First ionization energy
- Cm: 578 kJ/mol
- Bk: 598 kJ/mol